Simulation summary

| Compound | Space group | experimental value | Method | Heat of formation [eV/atom] |
|---|---|---|---|---|
| FePrO3 | I4/mmm, #139 | FePrO3 (Pnma): formation enthalpy = -1365 kJ/mol (compiled experimental thermochemistry) | DFT (r2SCAN) | -2.7 |